Simulation summary

Q: What does HSE06 with spin–orbit coupling give for valence-band holes in Ag2MgSnTe4 (I-4, No. 82)?
A: The peak thermoelectric power factor per relaxation time at 300 K is 5.6 ×10¹⁰ W/(m K² s), the peak thermoelectric power factor per relaxation time at 600 K is 17 ×10¹⁰ W/(m K² s) and the peak thermoelectric power factor per relaxation time at 900 K is 32 ×10¹⁰ W/(m K² s).

Q: What does PBEsol give for ilmenite sodium metaniobate?
A: The atomic volume is 12.8 A^3/atom.
In experiments on it, the volume is 12.83 Å³/atom (diffraction).

Task: estimate the r2SCAN+rVV10 result for C10H8CdN6S2 (Cmce, No. 64).
Answer: cadmium 4d occupation number per atom 9.9, mean energy of the filled cadmium 4d states measured from the valence band edge -7.03 eV, carbon 2p occupation number per atom 2.3, mean energy of the filled carbon 2p states measured from the valence band edge -5.27 eV, nitrogen 2p occupation number per atom 3.4 and mean energy of the filled nitrogen 2p states measured from the valence band edge -4.04 eV

Q: What does r2SCAN with HSE06 band edges give for a Ba vacancy (VBa) in BaPr2Sc2O7 (P42/mnm, No. 136) (in the growth regime where the defect forms most readily) (remark: further charges may be stable)?
A: The ΔHf (EF = E_VBM + Eg/2) is 0.60 eV.

Task: estimate the r2SCAN result for ScAlB4 (Cmmm).
Answer: Fermi-level density of states 0.14 per eV per atom

Task: estimate the r2SCAN result for CaMg2SbN (P4/mmm).
Answer: single-crystal elastic constant C11 142 GPa, single-crystal elastic constant C12 64.1 GPa, single-crystal elastic constant C13 28.3 GPa, single-crystal elastic constant C33 155 GPa, single-crystal elastic constant C44 59.7 GPa and single-crystal elastic constant C66 95.9 GPa

Q: What does r2SCAN give for La2Si3O9 (P63/m, No. 176) (T/K = 300)?
A: The a-axis phonon thermal conductivity κph is 3.1 W/mK, the lattice thermal conductivity κl in the b direction is 3.1 W/mK and the lattice thermal conductivity κl in the c direction is 2.9 W/mK.

Task: estimate the revPBE+D3 result for Zn3In2S6 (P3m1).
Answer: lattice constant a 3.845 Å and c-axis length 18.067 Å
In the lab, it shows a = 3.87, c = 18.9 Å (X-ray diffraction).

Task: estimate the r2SCAN result for Ag6CrF12 (R-3, No. 148).
Answer: ρλ figure of merit along the worst transport axis 385 ×10⁻¹⁶ Ω m² and spin polarization of the current 100 %

Task: estimate the HSE06 result for Sn2TeSe6(1 0 -1) surface (C2/m, No. 12) (terminated by a half layer of Se over a half layer of Se, Sn, Se and Sn, from the bulk band edges).
Answer: surface electron affinity χ 5.38 eV

Q: What does r2SCAN give for Ti2Ni4Zn3 (C2/m, No. 12)?
A: The single-crystal elastic constant C44 is 86.0 GPa, the single-crystal elastic constant C55 is 53.9 GPa, the single-crystal elastic constant C66 is 103 GPa, the single-crystal elastic constant C15 is 36.2 GPa, the single-crystal elastic constant C25 is -15.1 GPa and the single-crystal elastic constant C35 is -25.7 GPa.

Task: estimate the r2SCAN result for Yb3AuIn3Ge2 (P-62m).
Answer: ρλ figure of merit along the worst transport axis 40.0 ×10⁻¹⁶ Ω m²

Q: What does r2SCAN give for Er2NiSn6 (Cmmm, No. 65)?
A: The imaginary dielectric function ε2 (interband only) at 0.5 eV is 55, the imaginary dielectric function ε2 (interband only) at 0.75 eV is 50, the imaginary dielectric function ε2 (interband only) at 1 eV is 33, the imaginary dielectric function ε2 (interband only) at 1.25 eV is 30, the imaginary dielectric function ε2 (interband only) at 1.5 eV is 32 and the imaginary dielectric function ε2 (interband only) at 2 eV is 23.

Task: estimate the PBEsol result for magnesium wolframate (MgWO4) (I41/a, No. 88).
Answer: electron band mass 1.55 m_e

Task: estimate the r2SCAN result for Hf6GaAs2 (P-62m).
Answer: enthalpy of formation -0.76 eV/atom

Q: What does r2SCAN give for VCoPd (C2/m)?
A: The mean atoms-in-molecules (AIM) basin volume for V is 9.7 Å³, the mean atoms-in-molecules (AIM) basin volume for Co is 12.3 Å³ and the mean atoms-in-molecules (AIM) basin volume for Pd is 16.7 Å³.